Calculated properties

compound  space group  case  functional  volume [Å³/atom]  experiment
AlZr₃  Pm3̄m  under 4 GPa  DFT (PBE)  20.3  AlZr3 (Pm-3m) at ambient pressure: volume 21.18 Å³/atom (diffraction)
TcZrSc  P4/nmm  -  r²SCAN+rVV10  19.8  -
CaLaCo4B4  P4/mmm  -  r2SCAN meta-GGA  12.8  -
Li2ZnO2  P42/nmc  -  r2SCAN meta-GGA  9.6  -
PtCuAg  F4̄3m  -  DFT (PBE)  17.2  -
GeSSe  P3m1  uniaxially strained by -1.5% along [0001]  PBEsol+D3  19.9  -
CoTa₄Ge  I422  -  r2SCAN meta-GGA  16.1  -
SnGeO4  Cmmm  -  PET-MAD-S 1.6+D3(BJ) (machine-learned potential)  10.6  -
wurtzite ZnO  P63mc  at 6 GPa  PET-MAD-S 1.6 (machine-learned potential)  11.4  ZnO (P63mc) at ambient pressure: volume 11.90 Å³/atom (293 K, diffraction)
AlN  -  -  PBE+D3  10.6  volume 10.43 Å³/atom (diffraction)
VHfCSi  P4/mmm  -  r2SCAN meta-GGA  14.1  -
cubic Sn₃Y  -  -  revPBE  27.2  -
MnV2O7  R-3  -  r²SCAN+U  15.1  -
BaMnO3  R3m  +3% biaxial strain in the (0001) plane  PET-OMat-S (machine-learned potential)  14.4  unstrained BaMnO3 (P63/mmc): volume 13.54 Å³/atom (diffraction)
B1 LiCl  -  -  PET-OMAD-S (machine-learned potential)  16.2  volume 17.00 Å³/atom (diffraction)
anti-Ruddlesden-Popper Bi₂Ba₄O  -  -  HSE06 hybrid DFT  37.4  -
Ti₅Te₂  I4/mmm  -  r²SCAN+D4  20.8  -
Ga₂CdSiAs₄  I4̄2m  -  r²SCAN+rVV10  23.1  -
WCuCsSe₄  P4/n  -  r²SCAN+rVV10  28.8  -
AlTc₂Si₂  I4/mmm  -  DFT (PBEsol)  13.1  -
HgAg₂I₄  P4̄2m  -  r2SCAN meta-GGA  38.5  volume 36.41 Å³/atom (diffraction)
SnNa₄Sb₃  Pmm2  -  r²SCAN+rVV10  25.9  -
wurtzite ZnS  P6₃mc  uniaxially strained by +2.4% along [0001]  DFT (PBEsol)  19.4  unstrained ZnS (P63mc): volume 19.81 Å³/atom (diffraction)
PbCdSe₂  P4̄m2  -  PET-OMAD-S (machine-learned potential)  33.2  -
vacancy-ordered double perovskite Rb2SnCl6  Fm-3m  at 0.5 GPa  DFT (PBEsol)  27.4  Rb2SnCl6 (Fm-3m) at ambient pressure: volume 28.94 Å³/atom (diffraction)
CuCaH₃  Pm3̄m  -  r2SCAN meta-GGA  9.3  -
LiPt₇  Fm3̄m  -  PET-OMAD-S (machine-learned potential)  14.5  volume 14.41 Å³/atom (diffraction)
Ag₃NiMg₄Sb₄  P4̄3m  -  DFT-LDA  20.6  -
Al₂PAs  P4̄m2  -  PET-OMAD-S (machine-learned potential)  21.6  -
ZnRh₂Ge  Fm3̄m  -  r2SCAN meta-GGA  13.5  -
GaTi₂  P6₃/mmc  (0001) in-plane biaxial strain of -4.5%  vdW-DF-C09  14.7  unstrained GaTi2 (P63/mmc): volume 16.15 Å³/atom (diffraction)
MoSi2-type FeAl2  I4/mmm  -  PET-OMat-S (machine-learned potential)  12.8  -